First-principles data

DFT-LDA run on O3SrTi [R3m] (remark: doubtful) finished: directional harmonic mean hole mass ⟨1/m_h*⟩⁻¹ = 1.097 m₀
DFT (r2SCAN) run on ZnP2N4 [R-3], (02-21) surface, ending in P over N, P and ZnN3, from the bulk band edges finished: surface electron affinity (EA) = 1.67 eV
r2SCAN+rVV10 run on LaY2In3Te6 [C2/m], at 300 K finished: cubic anharmonic force as a percentage of the harmonic force at classical thermal displacements = 23, Γ_4ph as a percentage of Γ_total for heat-carrying phonons = 15, coherence contribution to lattice thermal conductivity in percent = 15
Tersoff (force field) run on 27R-CSi [R3m], +1% uniaxial strain along [0001] finished: mean atomic volume = 10.4 A^3/atom [expt.: unstrained CSi (27-layer polytype, R3m): volume = 10.34 Å³/atom (diffraction)]
r2SCAN+rVV10 run on BCoTe3 [C2/m] finished: formation energy = -0.04 eV atom⁻¹
DFT (r2SCAN) run on Hg3MgTe4 [P-43m] finished: formation energy = -0.40 eV atom⁻¹
DD-r2SCANH with spin-orbit coupling run on Ga2GeP4Zn [I-42m] finished: computed bandgap energy = 2.06 eV
r2SCAN+rVV10 with HSE06 band edges run on Fd-3m Ca2Ta2O7(100) on I41/amd TiO2(112), fit 2 finished: valence band lineup (Ca2Ta2O7 measured from TiO2) = 1.98 eV, conduction band lineup (Ca2Ta2O7 measured from TiO2) = 2.10 eV
r2SCAN+rVV10 run on Cr3C2(100) (Pnma) on top of InSe(0001) (R3m) finished: minimum distance across the interface d_min = 2.31 Å, dipole potential step across the interface = -0.54 eV
hybrid DFT (HSE06) run on FeGaIrO6 [P-31c] finished: max. abs. magnetic moment per Fe atom (within atomic spheres) = 4.07 Bohr magnetons, max. abs. magnetic moment per Ir atom (within atomic spheres) = 1.12 Bohr magnetons, max. abs. magnetic moment per O atom (within atomic spheres) = 0.22 Bohr magnetons
DFT (r2SCAN) run on Al2O6Se [Pnnm], at 600 K finished: κ_L,a = 9.5 W m-1 K-1, lattice thermal conductivity κ_l in the b direction = 13 W m-1 K-1, LTC along the c-axis = 12 W m-1 K-1
DFT (r2SCAN) run on Cr5Ge3 [I4/mcm], at 300 K finished: median MFP of heat-carrying phonons = 6.9 nm, thermal-conductivity-weighted median phonon group velocity = 2.3 km/s, τ_median of heat-conducting phonons = 3.0 ps
DFT (r2SCAN) run on MgO6Pt3 [Cmmm] finished: bulk modulus K = 212 GPa
r2SCAN+U+rVV10 run on Cl8In6Mn [R-3] finished: m_e* (DOS) = 5.1 m₀, conduction-band effective DOS at 300 K = 2.9e+20 per cm³, energy of the next same-spin conduction band above the lowest conduction band = 0.05 eV, hole effective mass = 2.3 m₀, hole DOS mass m_dh = 6.4 m₀, valence-band effective DOS at 300 K = 4.1e+20 per cm³
r2SCAN and r2SCAN+rVV10 run on Ba4Br6O [P63mc] finished: low-frequency dielectric constant = 7.8
DFT (r2SCAN) run on Mn3Pd7 [C2/m], (100) surface finished: work function = 4.31 eV
DFT (r2SCAN) run on CuZn2 [Cmcm] finished: DOS at the Fermi level = 0.24 per eV per atom
DFT (r2SCAN) run on Li3LaAs2 [P-3m1] finished: energy above the convex hull = 0.0 meV per atom, cohesive energy = 3.58 eV atom⁻¹, density = 4.45 g cm⁻³
DFT (r2SCAN) run on PSc6Se3Si2 [C2/m] finished: CIELAB lightness = 69, redness (a*) = 3, yellowness (b*) = 5, chroma (C*_ab) = 6
r2SCAN+rVV10 run on Fm-3m Cu(111) on I-42d MgGeAs2(001) finished: minimum distance across the interface d_min = 2.30 Å, dipole potential step across the interface = 0.241 eV
DFT (r2SCAN) run on N3TaVZr [P3], on the lattice of TaNbVN3 finished: average DOS within approximately ±0.4 eV of the Fermi level = 0.316 states/eV per atom
DFT (r2SCAN) run on GeLaRh6Si3 [P-6m2] finished: CIELAB lightness = 78, redness (a*) = 1, yellowness (b*) = 4, chroma (C*_ab) = 4
DFT (PBEsol) run on NiO3Zr [R-3], +1.5% biaxial strain in the (10-10) plane, other dimensions held finished: largest local spin magnetic moment μ_spin = 1.566 Bohr magnetons, strain energy = 5.520 meV per atom, average in-plane normal stress (+ tensile, − compressive) = 5.129 GPa
hybrid DFT (HSE06) run on Pd5GaBi [P4/mmm] finished: computed E_gap with SO coupling = 0.00 eV